Simulation summary

r2SCAN meta-GGA gives Ba2Cu2STeSe in Cm (+2% biaxial strain in the (001) plane) a lowest optical phonon at the zone centre (negative if imaginary) of 28.77 cm⁻¹. HSE06 hybrid DFT gives Sb on Sn's site in KSnPS4 in P21/c (remark: further charges may be stable) a transition level above valence band (+1/-1) of 1.71 eV and a transition level below conduction band (+1/-1) of 0.84 eV. r2SCAN meta-GGA predicts that alpha-antimony(III,V) oxide has a highest polar longitudinal frequency of 814 cm-1. r2SCAN meta-GGA gives intermetallic La$_2$Al$_3$ in Cmce, #64 a field gradient Vzz (La) of 4.69 ×10²¹ V/m², a field gradient's asymmetry (La) of 0.14, a quadrupole coupling size (La) of 23.4 MHz and a highest NQR line (La) of 5.00 MHz. r2SCAN meta-GGA predicts that the lanthanum rhodium boride LaRh$_4$B$_4$ in P4$_2$/n, #86 has a resistivity times mean free path along worst axis of 44.6 ×10⁻¹⁶ Ω m². r2SCAN+rVV10 gives amorphous (In$_2$O$_3$)$_{0.449}$(SnO$_2$)$_{0.348}$(WO$_3$)$_{0.203}$ (remark: a learned potential made the glass; this method failed its lab check; its conductivities tend to be low) a Allen-Feldman thermal conductivity (600 K) of 0.830 W/(m K). r2SCAN+rVV10 predicts that the cesium mercury indium bromide Cs$_2$HgIn$_2$Br$_6$ in P$\bar{1}$, #2 has a volume of 37.0 Å³/atom. When unstrained Al2Te3 (phase not stated) is measured, the band gap is 2.4 eV. r2SCAN meta-GGA gives Al$_2$Te$_3$ (aluminium telluride) in I4$_1$md, #109 (+3.6% uniaxial strain along [110]) a calculated band gap of 2.06 eV. r2SCAN meta-GGA gives the calcium cobalt germanide CaCoGe$_2$ in Cmcm, #63 an absorption of a small sphere in water (400 to 700 nm) of 20 μm²/μm³ and an absorption of a small sphere in water (700 to 1350 nm) of 8.1 μm²/μm³. r2SCAN meta-GGA predicts that CoZn5 in Cmmm (remark: metallic, and in good metals electrons carry most of the heat) has a bulk over shear modulus of 2.71, a longitudinal sound speed of 4.52 km/s, a transverse sound speed of 2.25 km/s, a mean sound speed of 2.52 km/s, a Debye temperature of 318 K and a minimum lattice thermal conductivity of 0.90 W/(m K). r2SCAN meta-GGA predicts that orthorhombic perovskite bismuth indate in Pna2$_1$, #33 has a field gradient Vzz (Bi) of -34.5 ×10²¹ V/m², a field gradient's asymmetry (Bi) of 0.58, a quadrupole coupling size (Bi) of 352 MHz, a highest NQR line (Bi) of 57.0 MHz, a field gradient Vzz (In) of 3.59 ×10²¹ V/m² and a field gradient's asymmetry (In) of 0.36. r2SCAN meta-GGA predicts that intermetallic CrPt$_5$ in Cm, #8 has a net magnetic moment of 0.50 μB/atom. r2SCAN+U shifted to the HSE06 gap predicts that Mg1 O10 P2 V2 in P1, #1 has a refractive index at 589 nm (at 25° from b) of 1.85, a refractive index at 589 nm (at 31° from a) of 1.91 and a refractive index at 589 nm (at 4° from c) of 2.20. r2SCAN meta-GGA gives Zr3Pt in Cmcm a states at the Fermi level of 0.99 per eV per atom. r2SCAN+rVV10 predicts that a (110) slab of intermetallic La$_2$InBi$_5$ in Cmmm, #65 (terminated by a half layer of Bi over La) has a work function of 4.18 eV. r2SCAN with HSE06 band edges gives an As-on-Ge substitution in GeS$_2$ (germanium(IV) sulfide) in I$\bar{4}$2d, #122 (in the growth that favours it most) a formation energy with Fermi level in mid gap of 1.17 eV. DFT (PBEsol) gives a neutral S antisite on the Se site (site 3 of 4) in Ge2 S1 Se2 Sn1 in P1, #1 (36-atom cell) a mean outward shift of the defect site's first shell of neighbours of -0.054 Å and a largest shift of a host atom of 0.112 Å. HSE06 hybrid DFT predicts that Cl on O's site in Bi2Ti4O11 in C2/c (site 8f at 0.18 0.26 0.72) has a transition level above valence band (+1/0) of 3.60 eV and a transition level below conduction band (+1/0) of 0.00 eV. r2SCANh gives the barium samarium oxide Ba$_3$Sm$_4$O$_9$ in R3, #146 a volume of 18.1 Å³/atom. r2SCAN with HSE06 band edges predicts that an interstitial Mo atom in cubic scandium(III) oxide (in the growth that favours it most) (remark: further charges may be stable) has a formation energy with Fermi level at valence band top (charge 0) of 5.32 eV. r2SCAN+rVV10 predicts that Cd1 Ga1 Sb1 Se1 in Pca2$_1$, #29 has a volume of 28.3 Å³/atom. r2SCAN meta-GGA gives intermetallic MgPdCuAu in F$\bar{4}$3m, #216 a mean Bader charge (Mg) of 1.62 e, a mean Bader charge (Pd) of -0.72 e, a mean Bader charge (Cu) of 0.17 e and a mean Bader charge (Au) of -1.06 e. r2SCAN+DMFT at 600 K with a fixed double counting, paramagnetic predicts that Cu2MnGeTe4 in I-42m has a paramagnet's gap by DMFT of 0.0 eV, a largest instantaneous local moment along one axis by DMFT of 4.51 μB and a paramagnet's largest lasting local moment along one axis by DMFT of 4.46 μB. r2SCAN meta-GGA predicts that intermetallic CeAuIn in P$\bar{6}$2m, #189 (remark: the magnetic order is undecided) has a net magnetic moment of 0.39 μB/atom. r2SCAN meta-GGA gives La6RuSn2 in P-62m a magnetisation of 0.049 T and a spin polarisation at Fermi level of 25 %. r2SCAN meta-GGA gives Ac1 Ge1 O6 Ru1 in P$\bar{3}$1c, #163 a field gradient Vzz (Ru) of 2.55 ×10²¹ V/m², a field gradient's asymmetry (Ru) of 0.14, a quadrupole coupling size (Ru) of 28.4 MHz, a highest NQR line (Ru) of 8.49 MHz, a field gradient Vzz (O) of 5.63 ×10²¹ V/m² and a field gradient's asymmetry (O) of 0.91. r2SCAN meta-GGA gives intermetallic Hf$_6$IrSn in R$\bar{3}$, #148 a mean Bader charge (Hf) of 0.73 e, a mean Bader charge (Ir) of -2.89 e and a mean Bader charge (Sn) of -1.49 e. an optimally tuned hybrid (PBE-based) gives Cu2ZnSiSe4 in Pmn21 a tuned share of exact exchange at short range of 26.4 % and a spread of the Wannier function that it's tuned on of 3.97 Å². r2SCAN+U gives MgNiMn3O8 in #166 an isochoric specific heat at 298 K of 0.607 J/(g K). DFT (PBEsol) gives the potassium lanthanum titanium oxide KLa$_5$Ti$_5$O$_{18}$ in R3, #146 a static dielectric constant of 87.1. a hybrid's calculation of manganese's light (HSE06 ΔSCF on r2SCAN+U's structure, scaled to measurement) predicts that Mo1 O6 Te1 Zn1 in P2$_1$2$_1$2, #18 has an energy of Mn²⁺'s emission of 1.881 eV. r2SCAN meta-GGA predicts that MnRhBe2 in Fm-3m has a shear modulus of 103 GPa and a Young's modulus of 259 GPa.